{"compound": "Mn2GeO6", "space_group": "P21", "method": "r²SCAN", "density [g/cm³]": 5.56, "energy above competing phases [meV/atom]": 4, "cohesive energy [eV/atom]": 4.98}
{"compound": "half-Heusler TiCoSb", "space_group": "F-43m", "method": "PET-OMAD-S (machine-learned potential)", "remark": "without LO-TO splitting", "highest zone-center phonon frequency [cm-1]": 248, "experiment": "highest zone-centre phonon 264 cm⁻¹ (half-Heusler, 300 K, Raman spectroscopy)"}
{"compound": "Co2 Ga3 Ni1", "space_group": "Cmmm, orthorhombic", "system": "(010) surface plane", "method": "RPBE", "adsorption energy of CH3 by RPBE [eV]": 1.42}
{"compound": "Al2 Fe1 Zr4", "space_group": "Cmmm, orthorhombic", "method": "r²SCAN", "density [g/cm³]": 5.86, "energy above competing phases [meV/atom]": 88, "cohesive energy [eV/atom]": 5.24, "states at Fermi level [per eV per atom]": 0.81}
{"compound": "ZrCl4", "space_group": "C2/m", "method": "r2SCAN+D4", "remark": "without LO-TO splitting", "highest zone-center phonon frequency [cm-1]": 385}
{"compound": "SrHgF2", "space_group": "R-3m", "method": "HSE06", "calculated band gap [eV]": 3.07}
{"compound": "low quartz (SiO2)", "system": "(0001) plane strained biaxially by -2.4%", "method": "PBE", "energy relative to the unstrained cell [meV/atom]": 4.253, "mean in-plane stress, positive in tension [GPa]": -2.285}
{"compound": "TaNbC2", "space_group": "P-6m2", "method": "PET-MAD-S 1.6 (machine-learned potential)", "shear modulus (Hill average) [GPa]": 108.4, "Young's modulus (Hill average) [GPa]": 283.5, "Poisson's ratio (Hill average)": 0.307, "longitudinal speed of sound in a polycrystal [km/s]": 6.422, "transverse speed of sound in a polycrystal [km/s]": 3.388, "elastic Debye temperature [K]": 478.5}
{"compound": "Cr5 Cs1 S8", "space_group": "C2/m, monoclinic", "method": "r²SCAN", "density [g/cm³]": 3.99, "energy above competing phases [meV/atom]": -26, "cohesive energy [eV/atom]": 4.14}
{"compound": "O3-NaCoO2", "space_group": "R-3m", "system": "-0.5% biaxial strain in the (0001) plane", "method": "mBJ", "remark": "doubtful", "hole mass (harmonic mean over directions) [m_e]": 3.506}
{"compound": "As1 Na1 S2", "space_group": "C2/c, monoclinic", "method": "PBEsol", "electronic permittivity": 7.64, "lowest optical vibration at Γ [cm⁻¹]": 62, "highest vibration at Γ, with the longitudinal shift [cm⁻¹]": 367, "mean frequency of the polar vibrations [cm⁻¹]": 84}
{"compound": "Hg2 Pt1", "space_group": "P4/mmm, tetragonal", "method": "WC", "density of states within about 0.2 eV of the Fermi level [states/eV per atom]": 0.301, "mean Fermi velocity [10⁵ m/s]": 10.27}
{"compound": "As2 Pd6 Si1", "space_group": "P-62m, hexagonal", "method": "r²SCAN", "density [g/cm³]": 10.02, "energy above competing phases [meV/atom]": -13, "cohesive energy [eV/atom]": 4.40, "states at Fermi level [per eV per atom]": 0.46}
{"compound": "ordered Nb0.5Ta0.5Mo", "space_group": "Fm-3m, cubic", "method": "PBE", "formation energy [eV/atom]": -0.15}
{"compound": "As2 Cs2 Zr1", "space_group": "Ibam, orthorhombic", "method": "HSE06", "calculated least direct gap [eV]": 1.16}
{"compound": "Ge1 Hf1 S1", "space_group": "P4/nmm, tetragonal", "method": "PET-OMAD-S (machine-learned potential)", "elastic constant C44 [GPa]": 68.13, "highest zone-centre vibration of the computed cell [cm⁻¹]": 315.0, "Poisson's ratio (Hill average)": 0.260, "longitudinal speed of sound in a polycrystal [km/s]": 5.003, "transverse speed of sound in a polycrystal [km/s]": 2.849, "elastic Debye temperature [K]": 367.2}
{"compound": "K1 Nb3 S6", "space_group": "P-3m1, trigonal", "method": "r²SCAN", "spin polarisation of the current, negative for the minority spin [%]": -25}
{"compound": "Ir1 Sn2", "space_group": "Fm-3m, cubic", "system": "4 GPa", "method": "PBEsol", "volume [Å³/atom]": 20.6, "experiment": "Ir1 Sn2 (Fm-3m) at ambient pressure: volume 21.22 Å³/atom (diffraction)"}
{"compound": "Fe1 Mn1 O2", "space_group": "I41/a, tetragonal", "method": "DFT (r2SCAN)", "band gap of the r2SCAN run from which G0W0 starts [eV]": 0.61}
{"compound": "Mn1 O5 Sr4", "space_group": "R-3m, rhombohedral", "method": "r2SCAN+U", "density [g/cm³]": 5.11}
{"compound": "Cu1 Pd1 Zn2", "space_group": "Fm-3m, cubic", "method": "PBEsol", "net magnetic moment [μB/atom]": 0.00}
{"compound": "P2 Sn1", "space_group": "Pa-3, cubic", "method": "MACE-MPA-0 (machine-learned potential)", "lowest optical phonon at the zone centre (negative if imaginary) [cm⁻¹]": 58.68}
{"compound": "O3 Sr2 Tl2", "space_group": "I213, cubic", "method": "r²SCAN", "density [g/cm³]": 8.07, "energy above competing phases [meV/atom]": 128, "cohesive energy [eV/atom]": 4.21}
{"compound": "LiNi2FeO4", "space_group": "I-4m2", "method": "r2SCAN+U", "density [g/cm³]": 5.69, "energy above competing phases [meV/atom]": 29}
{"compound": "AlB2-type VB2", "space_group": "P6/mmm", "system": "+1.5% uniaxial strain along [11-20], other dimensions held", "method": "PBEsol", "density of states within about 0.2 eV of the Fermi level [states/eV per atom]": 0.396, "mean Fermi velocity [10⁵ m/s]": 4.978, "Drude plasma energy (mean over directions) [eV]": 6.114, "resistivity times mean free path, ρλ (mean over directions) [10⁻¹⁶ Ω m²]": 7.127, "energy relative to the unstrained cell [meV/atom]": 3.691, "uniaxial stress, positive in tension [GPa]": 10.14}
{"compound": "Al4 Si3 Ti1 Zr2", "space_group": "Cmmm, orthorhombic", "method": "PBE", "density [g/cm³]": 4.20, "cohesive energy [eV/atom]": 5.03, "states at Fermi level [per eV per atom]": 0.41}
{"compound": "As1 Fe1 Hf1", "space_group": "Pnma, orthorhombic", "method": "r²SCAN", "shear modulus [GPa]": 77, "Young's modulus [GPa]": 196}
{"compound": "Ti2GeSi", "space_group": "P4/mmm", "system": "at 8 GPa", "method": "SevenNet-l3i5 (machine-learned potential)", "volume [Å³/atom]": 14.2}
{"compound": "hcp Hf", "method": "PBE", "lowest optical phonon at the zone centre (negative if imaginary) [cm⁻¹]": 80.88}
{"compound": "Ge1 Se1 Th1", "space_group": "I4/mmm, tetragonal", "method": "r2SCAN+rVV10", "volume [Å³/atom]": 24.0}
{"compound": "zinc-blende GaP", "system": "point defect V_P⁰, 32-atom simulation cell", "method": "PBE+D3(BJ)", "remark": "doubtful", "net spin moment of the cell [μB]": 0.331, "largest spin moment on one atom [μB]": 0.040}
{"compound": "Ca1 Hf1 O3", "space_group": "Pnma, orthorhombic", "method": "r2SCAN+rVV10", "density [g/cm³]": 7.52, "energy above competing phases [meV/atom]": 74, "cohesive energy [eV/atom]": 7.13}